Phosphorus (P)'s atomic electron affinity is 0.75 eV. What is the atomic electron affinity of sulfur (S)? It is 2.08 eV. What is the atomic electron affinity of chlorine (Cl)? It is 3.61 eV. The atomic electron affinity of argon (Ar) is not positive, as its atom forms no stable anion.